Calculations on monoclinic MnFe6In3GaTiO18 (Pc, No. 7) with r²SCAN+U yield a magnetisation with spins free to turn of 0.02 T and a net moment per magnetic atom with spins free to turn of 0.07 μB.
With r2SCAN, we obtain for orthorhombic La3Pd2Zn2Si4 (Immm, No. 71) a volume of 20.5 Å³/atom.
Calculations on triclinic C8H12N2O5 (P-1, No. 2) with HSE06 yield a computed band gap of 5.97 eV.
With r²SCAN with HSE06 band edges, we obtain for C on N's site in GaAl2N3 (Cc) (site 4a at 0.37 0.41 0.12) a transition level above valence band (0/-1) of 1.76 eV and a transition level below conduction band (0/-1) of 2.80 eV.
Calculations on interstitial Ge in Ge(SO3)2 (P21/c) with r²SCAN with HSE06 band edges (remark: further charges may be stable) yield a transition level above valence band (+3/+2) of 0.21 eV, a transition level below conduction band (+3/+2) of 4.86 eV, a transition level above valence band (+2/0) of 3.15 eV and a transition level below conduction band (+2/0) of 1.92 eV.
With PET-OMat-S (machine-learned potential), we obtain for Be2Cd4SeTe5 (P3m1) (remark: without LO-TO splitting) a highest zone-center phonon frequency of 505 cm-1.
With PBEsol, we obtain for LiSe (Cmce) a lowest optical phonon at the zone centre (negative if imaginary) of -61.24 cm⁻¹.
With HSE06, we obtain for BaLaCoO4 (Cm) a computed gap of one spin of 3.00 eV.
Calculations on P substituting for Si (P_Si) in monoclinic Ga2Si2O7 (P21/c, No. 14) with r²SCAN with HSE06 band edges yield an emission width at 300 K (hole capture at charge 0) of 0.89 eV.
Calculations on monoclinic Rb3PmTb2Se6 (C2/m, No. 12) with r²SCAN+rVV10 yield an electron mass (along b) of 0.46 m_e, an electron mass (along a) of 0.46 m_e and an electron mass (normal to the ab plane) of 0.69 m_e.
Calculations on tetragonal CaLaY2Co (P4/mmm, No. 123) with r2SCAN yield an energy above hull of 74 meV/atom, a cohesive energy of 3.77 eV/atom and a density of 4.33 g/cm³.
With r²SCAN+rVV10, we obtain for P63/mmc Ru(10-11) on F-43m BAs(110) (remark: this method failed a lab check: work of separation) a work of separation of 3.71 J/m².
Calculations on trigonal WMo2Se4S2 (P3m1, No. 156) with r²SCAN+rVV10 yield a hole mass (in the ab plane) of 0.85 m_e and a hole mass (along c) of 1.6 m_e.
With HSE06, we obtain for a (0001)-oriented surface of rhombohedral NaDySe2 (R-3m, No. 166) (terminated by half a layer of Na over Se, from the bulk band edges) (remark: 4f levels left out) a surface ionization energy of 3.58 eV.
Experiment gives unstrained C5FeO5 (C2/c) a volume of 16.01 Å³/atom (diffraction). Calculations on monoclinic C5FeO5 (C2/c, No. 15) (biaxial ε∥ = -2.4%, (100) plane) with PET-MAD-S 1.6+D3(BJ) (machine-learned potential) yield a volume of 14.5 Å³/atom.
With r2SCAN, we obtain for half-Heusler HfCoSb (F-43m, No. 216) (remark: signs depend on the cell's orientation) an electrons' part of the Pockels coefficient (r41) of 0.47 pm/V.
With r2SCAN, we obtain for tetragonal FeCoNi6 (P4/mmm, No. 123) a resistivity times mean free path along worst axis of 8.34 ×10⁻¹⁶ Ω m² and a spin polarisation of current of 72 %.
Calculations on ScIn3 on GaN(10-10) with r²SCAN with HSE06 band edges (remark: this method failed its lab check) yield an electron barrier of 0.53 eV and a hole barrier of 2.63 eV.
Calculations on P substituting for S in MgS (P42/mnm) (1 in 16) with r2SCAN yield a net spin moment of the cell of 0.998 μB and a largest spin moment on one atom of 0.333 μB.
Calculations on monoclinic Rb2ThI4Cl2 (C2/m, No. 12) with r²SCAN+rVV10 yield an energy above hull of 24 meV/atom, a cohesive energy of 3.70 eV/atom, a density of 4.50 g/cm³ and a formation energy with spin-orbit coupling of -1.868 eV/atom.
With r²SCAN+rVV10, we obtain for orthorhombic BiSeCl (Pnma, No. 62) a mean phonon frequency (Bi) of 75 cm-1, a mean phonon frequency (Se) of 144 cm-1 and a mean phonon frequency (Cl) of 149 cm-1.
Calculations on tetragonal Hf2Pt3Zn (P4mm, No. 99) with r2SCAN yield a computed band gap with spin-orbit coupling of 0.00 eV.
With r2SCAN, we obtain for monoclinic Mg8NiPt2 (C2/m, No. 12) an interband ε2 (3 eV) of 6.3 and an interband ε2 (5 eV) of 3.2.
Calculations on hexagonal Nb3AsSe3 (P63/m, No. 176) with r2SCAN yield an absorption of a small sphere in water (400 to 700 nm) of 15 μm²/μm³ and an absorption of a small sphere in water (700 to 1350 nm) of 5.8 μm²/μm³.